DFT results

- La$_3$Mg$_2$Ag (space group Cmmm): r2SCAN interband ε2 (3 eV) 8.5, interband ε2 (5 eV) 4.0
- Mg$_2$LaAs$_2$, slab cut parallel to the (10-11) plane, about 10 Å thick, orientation given in the ordered crystal's axes, with antimony in place of the outermost arsenic: HSE06 work function 4.65 eV
- BaZrSiO$_5$ (space group C2/c): r2SCAN energy above hull 45 meV/atom, cohesive energy 6.71 eV/atom, density 4.86 g/cm³
- amorphous Zn49Zr28Ga16Sn7 oxide: r2SCAN+rVV10 (remark: a learned potential made the glass) harmonic heat capacity (500 K) 0.548 J/(g K), harmonic heat capacity (600 K) 0.565 J/(g K)
- NiIrCu6 (space group P4/mmm), +2% biaxial strain in the (001) plane: PBEsol volume 11.7 Å³ per atom
- Sc$_2$Fe$_3$Pt (space group P6$_3$/mmc): r2SCAN with spin–orbit coupling magnetic anisotropy constant 10.2 MJ/m³, magnetic anisotropy energy 2.0 meV per magnetic atom, magnetic anisotropy field 31 T, magnetic hardness parameter 4.34, bound on the energy product 135 kJ/m³, spin magnetisation 0.82 T
- YOI (space group P4/nmm): an estimate of Ce³⁺'s light (PBEsol ΔSCF and a learned potential's force constants, scaled to measurement) estimated energy of Ce³⁺'s 5d-4f emission 3.10 eV
- γ-BaP$_2$O$_6$: r2SCAN nearest neighbours (P–O) 1.48 Å, nearest neighbours (Ba–O) 2.70 Å
- Cs$_2$PdTeO$_6$ (space group P-3m1): HSE06 lattice constant a 6.518 Å, lattice constant c 5.316 Å, density 5.058 g/cm³, mean distance to the nearest neighbour 2.216 Å, shortest distance between two atoms 1.936 Å
- YOF (space group Fddd), electron carriers: r2SCAN with spin–orbit coupling Seebeck coefficient at 900 K (doping 1e+18 per cm³) -567 μV/K, Seebeck coefficient at 900 K (doping 1e+19 per cm³) -370 μV/K, Seebeck coefficient at 900 K (doping 1e+20 per cm³) -184 μV/K, Seebeck coefficient at 900 K (doping 1e+21 per cm³) -69 μV/K
- ordered AgGaS$_{0.5}$Se$_{1.5}$ (space group C2), biaxially strained by +1.6% in the (001) plane, cell otherwise fixed: DD-r2SCANH theoretical smallest direct gap 1.699 eV
- face-centered cubic Al (100) on cubic ZnGa$_2$O$_4$ (110): r2SCAN+rVV10 (remark: this method failed a lab check: work of separation) work of separation 2.03 J/m²